With r2SCAN, we obtain for In2Nb2O7 [P1] a volume of 15 Å³/atom.

Calculations on tetragonal Rb<sub>2</sub>AuPuO<sub>6</sub> [I4/mmm] with r2SCAN yield a volume of 16 Å³/atom.

Calculations on WZ aluminium arsenide with PBEsol yield a volume of 23 Å³/atom. Measurements on AlAs (F-43m) find a volume of 22.67 Å³/atom (diffraction).

With r2SCAN, we obtain for monoclinic CdCuZn<sub>2</sub>O<sub>4</sub> [P2/m] a volume of 11 Å³/atom.

With SCAN, we obtain for rhombohedral BaSrBiAsO<sub>6</sub> [R3] a volume of 14 Å³/atom.

With r2SCAN, we obtain for K2GeF6 [P63mc] a volume of 14 Å³/atom. When K2GeF6 (P-3m1) is measured, the volume is 14.13 Å³/atom (diffraction).

With r2SCAN+rVV10, we obtain for monoclinic Sr<sub>6</sub>AuAs<sub>2</sub>N [P2<sub>1</sub>/c] a volume of 30 Å³/atom.

With PBEsol, we obtain for tetragonal ordered Mg<sub>0.25</sub>Cd<sub>0.25</sub>Zn<sub>0.5</sub>Te [I-4m2] a volume of 25 Å³/atom.

With PET-MAD-S 1.6 (machine-learned potential), we obtain for orthorhombic Ca<sub>3</sub>SnF<sub>2</sub> [Cmcm] (ε<sub>biax</sub> = -0.8% in the (001) plane) a volume of 23 Å³/atom.

With r2SCAN, we obtain for orthorhombic NiPd<sub>3</sub>P<sub>2</sub> [Ibam] a volume of 14 Å³/atom.

Calculations on rhombohedral CsErS<sub>2</sub> [R-3m] with mBEEF yield a volume of 29 Å³/atom.

Calculations on triclinic C<sub>12</sub>H<sub>14</sub>N<sub>2</sub>S<sub>6</sub> [P-1] with r2SCAN+rVV10 yield a volume of 11 Å³/atom. In experiments on C12H14N2S6 (P-1), the volume is 11.54 Å³/atom (150 K, diffraction).